First-principles data

In the lab, MgCr2O4 (Fd-3m) shows an ordered moment of 2.2 μB (spinel, for Cr). Calculations on the magnesium chromium oxide MgCr₂O₄ (Fd-3m) with r2SCAN0 yield a μ_spin(Cr) of 2.47 μ_B.